Computed values

[Boltzmann equation in PET-MAD, on a structure that the potential relaxed and DFT didn't] Se₇SiSnSr₃ in P6₃, #173, temperature: 300: share of the lattice thermal conductivity that is tunnelling between modes at 300 K by the Boltzmann equation in a learned potential = 18 %, share of the heat-carrying phonons' scattering that is by four-phonon collisions at 300 K by the Boltzmann equation in a learned potential = 6 %, free path beyond which half of the heat is carried at 300 K by the Boltzmann equation in a learned potential = 23.9 nm
[r2SCAN+D3(BJ)] VOCl (vanadium(III) oxide chloride) in Pmmn, #59, freestanding sheet, 2 layers: cleavage energy = 0.26 J/m2
[r2SCAN] Li₄Mn₂P₃ in C222, #21: density = 2.62 g/cm³, energy above competing phases = 33 meV/atom, states at Fermi level = 0.20 per eV per atom
[derived from perturbation theory for the dielectric response (r2SCAN)] NaO₆UV in Cmcm, #63: largest principal refractive index = 2.16, largest principal Born charge of V = 8.45 e
[r2SCAN] CsLuMnTe₃ in Cmcm, #63: largest atomic moment = 4.26 μB, magnetisation = 0.00 T, lead of parallel spins over the best other order = -62 meV per magnetic atom
[PBEsol] half-Heusler NiSbSc, +2.25% biaxial strain in the (001) plane, other dimensions held: energy relative to the unstrained cell = 14.84 meV/atom, mean in-plane stress, positive in tension = 5.598 GPa
[HSE06] galena (lead(II) sulfide): theoretical band gap = 0.80 eV; vs experimental value: band gap = 0.41 eV (powder, diffuse reflectance)
[r2SCAN] Ca₂IrSi in Amm2, #38: density = 5.17 g/cm³, cohesive energy = 4.63 eV/atom, states at Fermi level = 0.44 per eV per atom
[r2SCAN] Cu₂PdSn in P-6m2, #187: lowest optical phonon at the zone centre (negative if imaginary) = 76.56 cm⁻¹
[r2SCAN] InNi₂Y₂ in Immm, #71: net magnetic moment = 0.00 μB/atom
[phonons alone in r2SCAN, at 300 K] N₂ScZr in R-3m, #166: mean free path of electrons at 300 K in r2SCAN = 8.0 nm
[r2SCAN] AgC₄NaSr in R3m, #160: volume = 24.2 Å³/atom
[GW (G0W0 from HSE06)] BaBiF₆ in C2, #5: theoretical band gap = 4.13 eV
[r2SCAN] GaO₅OsSr in C2/c, #15: net magnetic moment = 0.00 μB/atom
[HSE06] LiZnVO₄ (lithium zinc vanadate) in Ima2, #46: theoretical band gap = 3.48 eV
[r2SCAN] InCr3V2S8 in Cm: density = 4.05 g/cm³, energy above competing phases = 66 meV/atom, cohesive energy = 4.31 eV/atom, states at Fermi level = 0.08 per eV per atom
[PBE+D3] ZnTe (zinc telluride) in F-43m, #216, +2% uniaxial strain along [111]: mean electron effective mass = 0.08 m_e; vs experimental value: unstrained ZnTe (F-43m): electron mass = 0.13 m_e
[r2SCAN] AlC₂Ta₂Zr in P6₃/mmc, #194: formation energy = -0.74 eV/atom
[r2SCAN] BNi₂SiTa₃ in Fd-3m, #227, no spin: theoretical band gap = 0.00 eV
[HSE06] LiGeTaO5 in Cc: theoretical least direct gap = 5.35 eV
[r2SCAN+rVV10] orthorhombic CsSnBr3 in Pnma: shear modulus = 8 GPa, Young's modulus = 21 GPa
[PBEsol] YC₂ (yttrium dicarbide) in P6/mmm, #191: elastic constant C13 = 168.0 GPa, elastic constant C33 = 380.8 GPa, elastic constant C44 = 193.6 GPa, Drude plasma energy (mean over directions) = 7.755 eV, Drude plasma energy (in the basal plane) = 8.117 eV, Drude plasma energy (along c) = 6.974 eV
[PBE] C15 CaNi₂, on the lattice of YNi2: density of states within about 0.2 eV of the Fermi level = 0.919 states/eV per atom, largest spin moment on one atom = 0.000 μB
[r2SCAN] GaLi₂Pd in F-43m, #216: density = 5.71 g/cm³, energy above competing phases = -22 meV/atom, cohesive energy = 3.06 eV/atom, states at Fermi level = 0.34 per eV per atom